First-principles data

Crystal	Symmetry	System	Method	Result	experiment
rutile SnO2	P42/mnm	-1% uniaxial strain along [001]	GGA-PBEsol	min. optical phonon freq. at Γ (imag. as negative) 100.2 cm^-1; average lattice thermal conductivity at room temperature 39.91 W/m-K; in-plane (⊥ c) lattice thermal conductivity at room temperature 32.70 W/m-K; c-axis lattice thermal conductivity at room temperature 54.32 W/m-K; isotopically pure lattice thermal conductivity κ_pure at room temperature, averaged over x, y and z 42.18 W/m-K	unstrained SnO2 (P42/mnm): thermal conductivity = 30.3 W/(m K) (ceramic, 311 K, 98% SnO2, bulk density 6.62 g/cm3), thermal conductivity = 98 W/(m K) (along c, 300 K); unstrained SnO2 (rutile, P42/mnm): thermal conductivity = 55 W/(m K) (in the basal plane)
rhombohedral KO3Br	R3m	-	GGA-PBEsol	min. optical phonon freq. at Γ (imag. as negative) 99.36 cm^-1	-
trigonal CaGaSiH	P3m1	-1.5% biaxial strain in the (0001) plane	MACE-MPA-0 (machine-learned potential)	min. optical phonon freq. at Γ (imag. as negative) 149.3 cm^-1	-
trigonal ordered Si0.5Ge0.5	P-3m1	-1.5% uniaxial strain along [0001]	GFN1-xTB (tight binding)	min. optical phonon freq. at Γ (imag. as negative) 50.33 cm^-1	-
monoclinic CuAlSi2O6	C2/c	-	MACE-MPA-0 (machine-learned potential)	min. optical phonon freq. at Γ (imag. as negative) 26.11 cm^-1	-
orthorhombic WVC2	Pmm2	-	GGA-PBEsol	min. optical phonon freq. at Γ (imag. as negative) 211.4 cm^-1; electron-phonon coupling parameter 0.656; mean free path of electrons at room temperature 2.949 nm	-
rhombohedral KLaS2 (potassium lanthanum sulfide)	R-3m	at 4.5 GPa	GGA-PBEsol	min. optical phonon freq. at Γ (imag. as negative) 121.6 cm^-1; average lattice thermal conductivity at room temperature 6.761 W/m-K; in-plane (⊥ c) lattice thermal conductivity at room temperature 7.785 W/m-K; c-axis lattice thermal conductivity at room temperature 4.713 W/m-K; isotopically pure lattice thermal conductivity κ_pure at room temperature, averaged over x, y and z 6.804 W/m-K	-
trigonal ordered Ga0.25Al0.75N	P3m1	-	GGA-PBEsol	min. optical phonon freq. at Γ (imag. as negative) 129.7 cm^-1; average lattice thermal conductivity at room temperature 147.2 W/m-K; in-plane (⊥ c) lattice thermal conductivity at room temperature 181.6 W/m-K; c-axis lattice thermal conductivity at room temperature 78.58 W/m-K; isotopically pure lattice thermal conductivity κ_pure at room temperature, averaged over x, y and z 152.8 W/m-K	-
orthorhombic SbGaNAs	Pmm2	-	GGA-PBEsol	min. optical phonon freq. at Γ (imag. as negative) 83.60 cm^-1	-
cubic ordered Ge0.125Si0.875	P-43m	-0.75% biaxial strain in the (001) plane	PET-OMat-S (machine-learned potential)	min. optical phonon freq. at Γ (imag. as negative) 122.7 cm^-1	-
KSnP	P63mc	on the lattice of KSnAs	GGA-PBEsol	min. optical phonon freq. at Γ (imag. as negative) 33.05 cm^-1	-
tetragonal TaNbN	P4/nmm	-	GGA-PBEsol	min. optical phonon freq. at Γ (imag. as negative) 99.96 cm^-1; phonon-limited basal-plane resistivity at room temperature 19.19 μΩ·cm; c-axis resistivity due to electron-phonon scattering at room temperature 79.15 μΩ·cm; electron-phonon coupling parameter 0.618; mean free path of electrons at room temperature 3.982 nm	-
spinel magnesium orthogermanate	-	+2.25% biaxial strain in the (001) plane	GGA-PBEsol	min. optical phonon freq. at Γ (imag. as negative) 181.4 cm^-1; average lattice thermal conductivity at room temperature 23.59 W/m-K; in-plane (⊥ c) lattice thermal conductivity at room temperature 22.79 W/m-K; c-axis lattice thermal conductivity at room temperature 25.20 W/m-K; isotopically pure lattice thermal conductivity κ_pure at room temperature, averaged over x, y and z 24.34 W/m-K	-
tetragonal RhNiTi2	P4/mmm	-	MACE-MPA-0 (machine-learned potential)	min. optical phonon freq. at Γ (imag. as negative) 67.69 cm^-1	-
HfNbCN	P3m1	-	r2SCAN meta-GGA	min. optical phonon freq. at Γ (imag. as negative) 164.0 cm^-1; phonon-limited basal-plane resistivity at room temperature 32.66 μΩ·cm; c-axis resistivity due to electron-phonon scattering at room temperature 18.23 μΩ·cm; electron-phonon coupling parameter 0.290; mean free path of electrons at room temperature 15.05 nm	-
ferroelectric LiTaO3	R3c	-0.75% uniaxial strain along [11-20]	r2SCAN meta-GGA	min. optical phonon freq. at Γ (imag. as negative) 145.4 cm^-1	-
rhombohedral SiTaC2	R-3m	-	PET-MAD-S 1.6 (machine-learned potential)	min. optical phonon freq. at Γ (imag. as negative) 142.3 cm^-1	-
AgAl	P-3m1	-	SevenNet-l3i5 (machine-learned potential)	min. optical phonon freq. at Γ (imag. as negative) 47.99 cm^-1	-
hexagonal CsBa2PI2	P-6m2	+1.12% shear strain between [0001] and [11-20]	DFT-LDA	min. optical phonon freq. at Γ (imag. as negative) 38.51 cm^-1	-
CuAu-ordered copper indium selenide	-	-2% biaxial strain in the (001) plane	PBEsol+D3	min. optical phonon freq. at Γ (imag. as negative) 41.71 cm^-1	-
cubic CaAuP	F-43m	-	GGA-PBEsol	min. optical phonon freq. at Γ (imag. as negative) 112.3 cm^-1	-
cubic HfNiGe	F-43m	-	PET-OMat-S (machine-learned potential)	min. optical phonon freq. at Γ (imag. as negative) 191.4 cm^-1	-
tetragonal Al3P2As	I-4m2	-	PET-MAD-S 1.6 (machine-learned potential)	min. optical phonon freq. at Γ (imag. as negative) 112.8 cm^-1; average lattice thermal conductivity at room temperature 56.50 W/m-K; in-plane (⊥ c) lattice thermal conductivity at room temperature 64.18 W/m-K; isotopically pure lattice thermal conductivity κ_pure at room temperature, averaged over x, y and z 56.50 W/m-K	-
hcp zinc metal	-	at 4 GPa	GGA-PBEsol	min. optical phonon freq. at Γ (imag. as negative) 76.88 cm^-1	-
trigonal ordered SbP1.5As0.5Al	P3m1	-	GGA-PBEsol	min. optical phonon freq. at Γ (imag. as negative) -42.73 cm^-1	-
tetragonal RhNiAl2	P4/mmm	-	GGA-PBE	min. optical phonon freq. at Γ (imag. as negative) 145.7 cm^-1	-
trigonal CaCd2As2	P-3m1	-	GGA-PBEsol	min. optical phonon freq. at Γ (imag. as negative) 63.76 cm^-1; average lattice thermal conductivity at room temperature 2.468 W/m-K; in-plane (⊥ c) lattice thermal conductivity at room temperature 2.680 W/m-K; c-axis lattice thermal conductivity at room temperature 2.045 W/m-K; isotopically pure lattice thermal conductivity κ_pure at room temperature, averaged over x, y and z 2.482 W/m-K	-
cubic Re3Os	Pm-3n	-	PET-OMat-S (machine-learned potential)	min. optical phonon freq. at Γ (imag. as negative) 71.30 cm^-1	-
zinc-blende ZnS	-	+1.5% uniaxial strain along [001]	GGA-PBEsol	min. optical phonon freq. at Γ (imag. as negative) 277.7 cm^-1; average lattice thermal conductivity at room temperature 40.64 W/m-K; in-plane (⊥ c) lattice thermal conductivity at room temperature 40.19 W/m-K; c-axis lattice thermal conductivity at room temperature 41.53 W/m-K; isotopically pure lattice thermal conductivity κ_pure at room temperature, averaged over x, y and z 46.68 W/m-K	ZnS (cubic, F-43m): thermal conductivity = 27 W/(m K) (single crystal, undoped); unstrained ZnS (cubic, F-43m): thermal conductivity = 0.27 W/(cm K) (300 K)
NbVC	P3m1	-	PET-OMAD-S (machine-learned potential)	min. optical phonon freq. at Γ (imag. as negative) 193.1 cm^-1	-
AlB2-type tantalum diboride	-	-	r2SCAN meta-GGA	min. optical phonon freq. at Γ (imag. as negative) 409.3 cm^-1; phonon-limited basal-plane resistivity at room temperature 11.69 μΩ·cm; c-axis resistivity due to electron-phonon scattering at room temperature 11.72 μΩ·cm; electron-phonon coupling parameter 1.115; mean free path of electrons at room temperature 5.580 nm	resistivity = 14 μΩ cm (295 K, handbook value), resistivity = 37 μΩ cm (hexagonal)
T2-MgAl2C2	-	-1% uniaxial strain along [11-20]	GGA-PBEsol	min. optical phonon freq. at Γ (imag. as negative) 217.0 cm^-1; average lattice thermal conductivity at room temperature 18.27 W/m-K; in-plane (⊥ c) lattice thermal conductivity at room temperature 20.47 W/m-K; c-axis lattice thermal conductivity at room temperature 13.87 W/m-K; isotopically pure lattice thermal conductivity κ_pure at room temperature, averaged over x, y and z 18.75 W/m-K	-